Simulation summary

[a learned potential, harmonic, on a structure that the potential relaxed and DFT didn't] β-Al2TiO5 [Cmcm, orthorhombic]: ω_upper/ω_lower of the lowest phonon gap (MLIP, 1 if none) = 1.01, vibrational zero-point energy calculated with a machine learning force field = 86.6 meV/atom, vibrational entropy at 298 K from a machine-learning potential = 101.6 J/(mol K) [lab value: standard entropy = 109.62 J/(mol K) (298 K)]
[r2SCAN+rVV10] HfGeTe4 [Cmc21, orthorhombic]: 50 K vibrational entropy = 41.4 J/(mol K), 100 K vibrational entropy = 107.4 J/(mol K), 200 K vibrational entropy = 197.4 J/(mol K), 298 K vibrational entropy = 254.4 J/(mol K), 600 K vibrational entropy = 357.0 J/(mol K), 1000 K vibrational entropy = 433.2 J/(mol K)
[r2SCAN] orthorhombic BiNbO4: 50 K vibrational entropy = 13.8 J/(mol K), 100 K vibrational entropy = 41.4 J/(mol K), 200 K vibrational entropy = 94.2 J/(mol K), 298 K vibrational entropy = 136.8 J/(mol K), 600 K vibrational entropy = 228.0 J/(mol K), 1000 K vibrational entropy = 301.2 J/(mol K) [lab value: BiNbO4 (phase not stated): standard entropy = 147.9 J/(mol K) (298.15 K, low-temperature heat capacity)]
[r2SCAN] LaAu2Sn2 [I4/mmm, tetragonal]: formation energy relative to the convex hull = 51 meV/atom, E_coh per atom = 4.08 eV per atom, density of states at the Fermi level = 0.31 per eV per atom, bare Sommerfeld coefficient = 3.65 mJ/(mol K²), density = 10.44 g cm⁻³, formation energy per atom including spin-orbit coupling = -0.633 eV per atom
[r2SCAN] BaNi5 [P6/mmm, hexagonal]: formation energy relative to the convex hull = 132 meV/atom, E_coh per atom = 4.09 eV per atom, density of states at the Fermi level = 0.83 per eV per atom, bare Sommerfeld coefficient = 11.76 mJ/(mol K²), density = 8.03 g cm⁻³
[PBEsol+DMFT] MgPd3Ni2 [P-3m1, trigonal]: electronic heat capacity coefficient = 88.20 mJ/(mol K²)
[PBEsol+DMFT] NbFe6Ge4Si2 [P6/mmm, hexagonal]: electronic heat capacity coefficient = 160.3 mJ/(mol K²)
[PBEsol+DMFT] ZrTiC [P-62m]: electronic heat capacity coefficient = 4.914 mJ/(mol K²)
[r2SCAN+rVV10] non-crystalline Hf26.8Al9.9O52.5N10.7 (remark: a learned potential made the glass): vibrational entropy at room temperature = 2.24 k_B per atom, zero-point energy = 73.3 meV/atom
[PBEsol+DMFT] D019 Ti3Sn [P63/mmc], -0.75% uniaxial strain along [0001]: electronic heat capacity coefficient = 15.268 mJ/(mol K²)
[r2SCAN] NbN [Fm-3m]: formation energy relative to the convex hull = 231 meV/atom, E_coh per atom = 6.72 eV per atom, density of states at the Fermi level = 0.43 per eV per atom, bare Sommerfeld coefficient = 2.02 mJ/(mol K²), density = 8.27 g cm⁻³ [lab value: cohesive energy = 7.49 eV per atom (NaCl type), density = 8.4 g/cm³ (fcc, 298 K); NbN (phase not stated): Sommerfeld coefficient = 2.6 mJ/(mol K²) (low-temperature specific heat)]
[r2SCAN+rVV10] non-crystalline SiC4.263 (2.140 g/cm3) (remark: a learned potential made the glass): vibrational entropy at room temperature = 1.016 k_B per atom, zero-point energy = 137 meV/atom
[PBEsol+DMFT] PdCoO2 delafossite, ε_biax = +2.4% in the (0001) plane: electronic heat capacity coefficient = 1.540 mJ/(mol K²) [lab value: unstrained PdCoO2 (R-3m): Sommerfeld coefficient = 1.28 mJ/(mol K²)]
[r2SCAN] BaMg2Si2 [P21/m]: formation energy relative to the convex hull = 50 meV/atom, E_coh per atom = 3.31 eV per atom, density of states at the Fermi level = 0.16 per eV per atom, bare Sommerfeld coefficient = 1.90 mJ/(mol K²), density = 3.32 g cm⁻³
[r2SCAN+rVV10] Cs2ZnBr4 [Pnma, orthorhombic]: 50 K vibrational entropy = 101.5 J/(mol K), 100 K vibrational entropy = 193.2 J/(mol K), 200 K vibrational entropy = 303.1 J/(mol K), 298 K vibrational entropy = 371.0 J/(mol K), 600 K vibrational entropy = 491.4 J/(mol K), 1000 K vibrational entropy = 580.3 J/(mol K)
[PBEsol+DMFT] TaRhCo4 [F-43m, cubic]: electronic heat capacity coefficient = 64.44 mJ/(mol K²)
[r2SCAN] LaZn2Ga [Amm2, orthorhombic]: formation energy relative to the convex hull = 66 meV/atom, E_coh per atom = 2.91 eV per atom, density of states at the Fermi level = 0.34 per eV per atom, bare Sommerfeld coefficient = 3.16 mJ/(mol K²), density = 6.92 g cm⁻³
[r2SCAN+rVV10] Y2Te2S [Ibam, orthorhombic]: 50 K vibrational entropy = 29.5 J/(mol K), 100 K vibrational entropy = 79.0 J/(mol K), 200 K vibrational entropy = 150.5 J/(mol K), 298 K vibrational entropy = 196.5 J/(mol K), 600 K vibrational entropy = 281.5 J/(mol K), 1000 K vibrational entropy = 345.0 J/(mol K)
[r2SCAN] Ni14GaP [P4/mmm, tetragonal]: formation energy relative to the convex hull = 87 meV/atom, E_coh per atom = 4.57 eV per atom, density of states at the Fermi level = 1.19 per eV per atom, bare Sommerfeld coefficient = 44.8 mJ/(mol K²), density = 9.01 g cm⁻³
[r2SCAN] Sc5AsS4 [Immm, orthorhombic]: formation energy relative to the convex hull = 13 meV/atom, E_coh per atom = 5.49 eV per atom, density of states at the Fermi level = 0.48 per eV per atom, bare Sommerfeld coefficient = 11.3 mJ/(mol K²), density = 3.89 g cm⁻³
[r2SCAN] TbRh3B2 [P6/mmm]: formation energy relative to the convex hull = 0.0 meV/atom, density of states at the Fermi level = 0.36 per eV per atom, bare Sommerfeld coefficient = 5.04 mJ/(mol K²), density = 10.35 g cm⁻³
[PBEsol] RuIr2 [P-3m1, trigonal]: S at 298.15 K = 99.75 J/(mol K)
[r2SCAN+rVV10] non-crystalline Ga33.9Sn5.1O61 (remark: a learned potential made the glass): vibrational entropy at room temperature = 2.27 k_B per atom, zero-point energy = 71.3 meV/atom
[r2SCAN] Rh3ZnGa2 [P-3m1, trigonal]: formation energy relative to the convex hull = 0.0 meV/atom, E_coh per atom = 4.63 eV per atom, density of states at the Fermi level = 0.22 per eV per atom, bare Sommerfeld coefficient = 3.06 mJ/(mol K²), density = 10.62 g cm⁻³